DFT results

PaCrAl intermetallic in C2/m, monoclinic
functional: DFT (r2SCAN)
PDOS(E$_F$) of protactinium 6d orbitals per eV per atom of Pa: 0.31
PDOS(E$_F$) of protactinium 5f orbitals per eV per atom of Pa: 0.83
PDOS(E$_F$) of chromium 3d orbitals per eV per atom of Cr: 0.86
PDOS(E$_F$) of aluminum 3p orbitals per eV per atom of Al: 0.29

WFePd$_4$ intermetallic in P4/mmm, tetragonal
functional: DFT (r2SCAN)
g(E$_F$): 0.59 per eV per atom

FePd$_2$ intermetallic in I4/mmm, tetragonal, (103) surface plane, FePd$_2$-terminated, with FePd$_2$ beneath
functional: DFT (r2SCAN)
surface energy per unit area: 1.6 J/m²

aluminum phosphide AlP in P4$_2$/mnm, tetragonal, uniaxial strain ∥ [001]: +3%
functional: GLLB-SC
calculated E$_g$^dir: 2.634 eV
experiment: unstrained AlP (F-43m): smallest direct gap 3.62 eV (experimental value from Madelung's handbook)

MgAl$_2$Se$_4$(0001) [R-3m] on top of Ca$_3$AsN(110) [Pnma]
functional: r²SCAN+rVV10
interfacial work of separation: 0.29 J/m²
shortest distance across the interface: 3.16 Å
interface dipole Δ: 0.70 eV

ZnGa$_4$Al$_7$ intermetallic in P-3m1, trigonal
functional: DFT (r2SCAN)
bare conduction-electron plasma energy E$_p$: 10.48 eV
minimum unscreened plasma energy over polarizations: 10.43 eV
lowest-energy plasmon: 14.89 eV
plasmonic quality factor −ε$_1$/ε$_2$ at 633 nm: 2.3
solar-weighted absorptance of an optically thick sample: 8 %
VLT (10 nm film): 7 %

barium bismuth magnesium fluoride BaBiMgF$_7$ in P2$_1$/c, monoclinic
functional: DFT (r2SCAN)
shortest Mg–F distance: 1.91 Å
shortest Bi–F distance: 2.21 Å
shortest Ba–F distance: 2.65 Å

cesium silver zirconium selenide CsAg$_3$ZrSe$_4$ in P-43m, cubic
functional: r²SCAN + SOC
valence-band spin-orbit splitting Δ$_{SO}$: 0.052 eV
magnitude of the valence-band spin splitting: 0.00 meV
conduction-electron spin splitting: 0.00 meV